1. zinc silicate-II, 600 K: DFT-r2SCAN frequency below which heat is carried (50%) 61 cm-1, frequency below which heat is carried (90%) 152 cm-1
2. U₃Co₂Si₇ [#65]: DFT-r2SCAN plasma frequency 1.60 eV, rms Fermi velocity 1.75 ×10⁵ m/s, resistivity times mean free path 38.9 ×10⁻¹⁶ Ω m², lowest plasma frequency 1.14 eV, highest plasma frequency 1.98 eV, resistivity times mean free path along best axis 26.8 ×10⁻¹⁶ Ω m²
3. Cs2Cu3PuCl12 [C2/m]: r2SCAN+U+rVV10 energy above hull 85 meV/atom, density 3.58 g/cm³, formation energy with spin-orbit coupling -1.447 eV/atom
4. RbSi₃As₃ [#55]: r2SCAN+rVV10 energy above hull 0.0 meV/atom, cohesive energy 3.82 eV/atom, density 3.60 g/cm³
5. NiSbO₂ [#20]: DFT-HSE06 sizes of the largest moments within atomic spheres (Ni) 1.04 μB
6. SrIr₂Zn₅ [#71]: DFT-r2SCAN nearest neighbours (Ir–Zn) 2.42 Å, nearest neighbours (Sr–Ir) 3.31 Å
7. Pm-3n V3Sb(100) on C2/c SrSiO3(100): r2SCAN+rVV10 (remark: this method failed a lab check: work of separation) work of separation 1.03 J/m²
8. Mg2CdZnO4 [P-4m2], -0.5% uniaxial strain along [001]: DFT-r2SCAN lowest optical phonon at the zone centre (negative if imaginary) 79.46 cm⁻¹, mean electronic relative permittivity 3.695, long-wavelength refractive index (mean over directions) 1.922
9. Hf(0001) deposited on NiGe(210): r2SCAN+rVV10 spacing 1.82 Å
10. silver aluminate [#194]: DFT-PBEsol lowest optical phonon at the zone centre (negative if imaginary) 48.57 cm⁻¹, mean electronic relative permittivity 5.947, long-wavelength refractive index (mean over directions) 2.439, birefringence (extraordinary less ordinary index) -0.172
11. Y4Ti3SnO14 [R-3m]: DFT-HSE06 calculated band gap 4.8 eV
12. Ti₄CuC₂S [#187]: DFT-r2SCAN absorption of a small sphere in water (400 to 700 nm) 14 μm²/μm³, absorption of a small sphere in water (700 to 1350 nm) 6.4 μm²/μm³
13. BaInSn4 [F-43m]: DFT-r2SCAN unscreened plasma energy of free electrons 3.63 eV, lowest plasmon 11.92 eV, plasmonic quality −ε1/ε2 at 633 nm 0.92, sunlight absorbed by an opaque piece 22 %, daylight through a 10 nm film 17 %, mean interband ε2 from 800 to 2500 nm 90
14. SrYGa₃ [#63]: DFT-r2SCAN absorption of a small sphere in water (400 to 700 nm) 18 μm²/μm³, absorption of a small sphere in water (700 to 1350 nm) 6.0 μm²/μm³
15. SrAgSb [#189]: r2SCAN+rVV10 (remark: metallic, and in good metals electrons carry most of the heat) bulk over shear modulus 1.71, longitudinal sound speed 3.75 km/s, transverse sound speed 2.15 km/s, mean sound speed 2.39 km/s, Debye temperature 237 K, minimum lattice thermal conductivity 0.50 W/(m K) [experiment: SrAgSb (P63/mmc): longitudinal speed of sound 3.803 km/s (polycrystal, 295 K, ultrasonic pulse), transverse speed of sound 2.236 km/s (polycrystal, 295 K, ultrasonic pulse), Debye temperature 243 K (polycrystal, from elastic constants, from room-temperature ultrasonic sound velocities)]
16. Ba₂MgAu₄Ge₃ [#115]: DFT-r2SCAN colour CIELAB (L*) 79, colour CIELAB (a*) -4, colour CIELAB (b*) 5, colour CIELAB (C*) 7
17. Sc₂ZnIn [#123], sheared by +4.5% between the [100] and [001] axes: DFT-PBEsol lowest optical phonon at the zone centre (negative if imaginary) 107.2 cm⁻¹
18. CaNb₃O₈ [#8]: DFT-r2SCAN mean on site force constant (Ca) 183 N/m, mean on site force constant (Nb) 442 N/m, mean on site force constant (O) 191 N/m
19. Lu(0001)/Ge(111) stack: r2SCAN+rVV10 shortest distance across 2.80 Å, interface dipole -1.28 eV
20. orthorhombic LaYO3 [Pnma]: r2SCAN+rVV10 bulk modulus 148 GPa
21. EuUBr6 [C2/c]: r2SCAN+rVV10 energy above hull 11 meV/atom, cohesive energy 4.03 eV/atom, density 4.88 g/cm³, formation energy with spin-orbit coupling -1.866 eV/atom
22. Co2CrAl [Fm-3m]: DFT-r2SCAN states at the Fermi level 0.53 per eV per atom
23. CaGaB3O7 [Cmme], electrons: r2SCAN + spin-orbit coupling highest power factor over relaxation time (300 K) 3.3 ×10¹⁰ W/(m K² s), highest power factor over relaxation time (600 K) 8.8 ×10¹⁰ W/(m K² s), highest power factor over relaxation time (900 K) 16 ×10¹⁰ W/(m K² s)
24. Pb₂TmPaS₆ [#146]: r2SCAN+rVV10 nearest neighbours (Pa–S) 2.62 Å, nearest neighbours (Tm–S) 2.65 Å, nearest neighbours (Pb–S) 2.95 Å
25. Zr2Ni3 [Cmce]: DFT-PBEsol calculated band gap 0.0 eV
26. K2PtH6 [Fm-3m]: DFT-r2SCAN energy above hull 0.0 meV/atom, cohesive energy 2.86 eV/atom, density 3.47 g/cm³, formation energy with spin-orbit coupling -0.486 eV/atom
27. amorphous tantalum-zirconium-nitrogen (61 at.% Ta, 26 at.% Zr and 13 at.% N): DFT-r2SCAN (remark: a learned potential made the glass) density 12.467 g/cm³, mean coordination 11.747, mean bond length 2.962 Å, formation energy -0.215 eV/atom
28. CaMnO2 [R-3m]: r2SCAN+U mean electron effective mass 0.38 electron masses
29. Sr₃Be₂O₅ [#14]: r2SCAN+rVV10 volume 14 Å³ per atom
30. melilite-type Ho₂Be₂SiO₇: DFT-r2SCAN mean on site force constant (Ho) 238 N/m, mean on site force constant (Be) 284 N/m, mean on site force constant (Si) 758 N/m, mean on site force constant (O) 294 N/m
31. Co₂NiAl₃ [#123]: TPSS (remark: doubtful: it includes the strain energy of another functional's geometry) formation energy -0.6 eV per atom
32. YIr₄B₄ [#86]: HSE06 + spin-orbit coupling undoped conductivity over relaxation time (300 K) 110 ×10¹⁸ per Ω m s, undoped conductivity over relaxation time (600 K) 110 ×10¹⁸ per Ω m s, undoped conductivity over relaxation time (900 K) 110 ×10¹⁸ per Ω m s